DFT results

K2UI4Br2 (space group C2/m) by r²SCAN+U -> calculated least direct gap 1.59 eV, calculated band gap with spin-orbit coupling 1.29 eV
Ca5 O6 Zn1 (space group No. 12) by hybrid DFT (HSE06) -> calculated least direct gap 5.15 eV
As2 Ba3 O5 Pa2 (space group No. 139) by DFT (r2SCAN) -> calculated least direct gap 0.68 eV, calculated band gap with spin-orbit coupling 0.37 eV
Al1 P1 Se4 (space group No. 15) by hybrid DFT (HSE06) -> calculated least direct gap 2.39 eV, calculated band gap with spin-orbit coupling 2.29 eV
ordered In0.5Al0.5P (space group No. 122) by hybrid DFT (HSE06) -> calculated least direct gap 2.35 eV, density 3.70 g/cm³, energy above competing phases 2 meV/atom; vs measured: In0.5Al0.5P (alloy, F-43m): smallest direct gap 2.61 eV (film, 6e+17 carriers per cm³, p-type cladding layer in laser structure, photoreflectance)
B12 Na2 Si3 (space group No. 131) by hybrid DFT (HSE06) -> calculated least direct gap 1.51 eV
Br6 Li2 Na1 Ti1 (space group No. 1) by r²SCAN+U+rVV10 -> calculated least direct gap 1.65 eV
Cu1 Ga2 O12 Se4 (space group No. 14) by r²SCAN+rVV10 -> calculated least direct gap 1.74 eV
C10H8FNO2S (space group No. 2) by hybrid DFT (HSE06) -> calculated least direct gap 5.15 eV, calculated band gap with spin-orbit coupling 5.09 eV
C12H11IO (space group No. 2) by hybrid DFT (HSE06) -> calculated least direct gap 4.62 eV, calculated band gap with spin-orbit coupling 4.50 eV, calculated least direct gap with spin-orbit coupling 4.56 eV
wolframite indium orthotantalate (space group No. 13) by r²SCAN+rVV10 -> calculated least direct gap 4.47 eV
Bi1 Sb3 Te6 (space group No. 6) by hybrid DFT (HSE06) -> calculated least direct gap 0.55 eV; vs measured: Bi1 Sb3 Te6 (alloy, R-3m): band gap 0.17 eV (FTIR absorption edge)
Ag1 Ba2 O3 (space group No. 63) by DFT (r2SCAN) -> calculated least direct gap 1.43 eV
Br2 I1 Li3 (space group No. 44) by hybrid DFT (HSE06) -> calculated least direct gap 5.35 eV, calculated band gap with spin-orbit coupling 5.16 eV, calculated least direct gap with spin-orbit coupling 5.16 eV
Be1 Hg2 Te3 (space group No. 36) by GW (G0W0 from r²SCAN) -> calculated least direct gap 1.35 eV, quasiparticle weight at valence top 0.76, quasiparticle weight at conduction bottom 0.78, calculated band gap with spin-orbit coupling 1.10 eV, calculated least direct gap with spin-orbit coupling 1.10 eV
As1 Cd1 Ge1 P1 Sn1 (space group No. 1) by hybrid DFT (HSE06) -> calculated least direct gap 0.88 eV, calculated band gap with spin-orbit coupling 0.00 eV
Al1 Mg1 S4 Ti1 (space group No. 74) by hybrid DFT (HSE06) -> calculated least direct gap 1.83 eV
Al1 O9 V3 (space group No. 15) by DFT (r2SCAN) -> calculated least direct gap 2.76 eV
CoBr2·4H2O (space group No. 14) by hybrid DFT (HSE06) -> calculated least direct gap 4.63 eV
rhombohedral erbium oxide fluoride by hybrid DFT (HSE06) (remark: 4f levels left out) -> calculated least direct gap 6.87 eV
NiWO4 (nickel tungsten oxide) (space group No. 109) by r²SCAN+U -> calculated least direct gap 2.80 eV; vs measured: NiWO4 (P2/c): smallest direct gap 3.0 eV (nanostructure, UV-Vis-NIR absorbance)
Ac1 Al1 O6 Te1 (space group No. 163) by DFT (r2SCAN) -> calculated least direct gap 4.41 eV, calculated band gap with spin-orbit coupling 4.19 eV
Nb1 O6 Ta1 V1 (space group No. 163) by hybrid DFT (HSE06) -> calculated least direct gap 1.55 eV, calculated band gap with spin-orbit coupling 1.47 eV
O6 Sb2 W1 (space group No. 1) by r²SCANh -> calculated least direct gap 2.62 eV, density 6.81 g/cm³; vs measured: O6 Sb2 W1 (tungstibite, P21212): density 6.9 g/cm³ (single crystal); O6 Sb2 W1 (P-1): band gap 2.42 eV (nanostructure, UV-vis absorption edge of a suspension)